Benchmark for UO2(SeO4) (P21/c)

Volume
- expt.: 15.43 Å³/atom (diffraction)
- calculated, r²SCAN: 15.72 Å³/atom
- calculated, r²SCAN+D4: 15.16 Å³/atom
- calculated, HSE06+D3: 15.07 Å³/atom